Computed values

formula & symmetry & case & functional & calculated bandgap [eV] & experimental value \\
\hline
C16H12N2O8 & P-1 & - & r²SCAN+rVV10 & 2.46 & - \\
MoIr$_2$Co & Cmcm & +0.75% biaxial strain in the (001) plane & DFT (r2SCAN) & 0.00 & - \\
Y$_3$PtAg$_2$ & P$\bar{3}$m1 & - & DFT (r2SCAN) & 0.00 & - \\
KAuPSe$_2$S & C2/m & - & hybrid DFT (HSE06) & 1.86 & - \\
NiGeTe & P2$_1$/c & - & DFT (r2SCAN) & 0.00 & - \\
TlAlS$_2$ & C2/c & - & hybrid DFT (HSE06) & 2.52 & - \\
V$_2$MoPd & P4/mmm & - & DFT (r2SCAN) & 0.00 & - \\
Ba(SCN)2 & C2/c & - & hybrid DFT (HSE06) & 5.12 & - \\
MoIr2 & Cmcm & (001) surface, 10.9 Å film & hybrid DFT (HSE06) & 0.00 & - \\
Ca$_2$CuPt$_3$ & R$\bar{3}$m & - & optB88-vdW & 0.00 & - \\
Li2InAlGe2 & P-4m2 & - & DFT (r2SCAN) & 0.31 & - \\
In2AlGaP2As2 & Cmm2 & - & DFT (r2SCAN) & 1.14 & - \\
Zr$_3$Co$_3$Zn$_2$Hg & Amm2 & -3% biaxial strain in the (001) plane & hybrid DFT (HSE06) & 0.00 & - \\
ZnCr$_2$PaO$_8$ & F222 & - & hybrid DFT (HSE06) & 2.14 & - \\
Ba$_2$Pd$_4$InBi$_3$ & P$\bar{4}$m2 & - & r²SCAN+rVV10 & 0.00 & - \\
Cs$_2$HfI$_5$Cl & I4mm & - & hybrid DFT (HSE06) & 2.98 & - \\
CsYCdCl$_6$ & P312 & on the lattice of CsYCdBr6 & DFT (PBEsol) & 3.85 & - \\
LaPd8Ga4 & I4/mmm & - & DFT (r2SCAN) & 0.00 & - \\
LiZrIrSn & F-43m & - & DFT (PBEsol) & 1.50 & - \\
FrCuAm$_2$S$_4$ & Cmcm & - & hybrid DFT (HSE06) & 0.64 & - \\
LiAg$_{24}$Ca$_7$F$_{48}$ & Cmm2 & - & hybrid DFT (HSE06) & 0.43 & - \\
NaCuCrS$_3$ & P2$_1$/m & - & hybrid DFT (HSE06) & 0.00 & - \\
Ba$_8$CaB$_6$N$_{12}$ & Pm$\bar{3}$m & - & hybrid DFT (HSE06) & 3.26 & - \\
Co$_2$MnTi$_3$(PO$_4$)$_6$ & P1 & - & r²SCAN+U & 1.17 & - \\
LiMg$_2$Si$_4$N$_7$ & P2$_1$ & - & GW (G₀W₀@r²SCAN) & 6.35 & - \\
Zr$_6$Ta$_2$O$_{17}$ & Ima2 & - & hybrid DFT (HSE06) & 4.30 & - \\
K$_3$Ta$_2$BiO$_9$ & P$\bar{3}$m1 & - & hybrid DFT (HSE06) & 2.96 & - \\
α-PbO2-type SnO$_2$ & - & - & HISS & 4.65 & SnO2 (Pbcn): band gap 3.74 eV (film, optical transmission) \\
TaNiPdPt & I-4m2 & - & DFT (r2SCAN) & 0.00 & - \\
AlZrF$_7$ & P2$_1$/c & no spin & r²SCAN+U+rVV10 & 6.50 & - \\
Hg2SnGeP4 & I-4 & on the lattice of Hg2SnGeAs4 & hybrid DFT (HSE06) & 0.00 & - \\
Pb$_2$InNpBr$_8$ & P2/m & - & hybrid DFT (HSE06) & 2.67 & - \\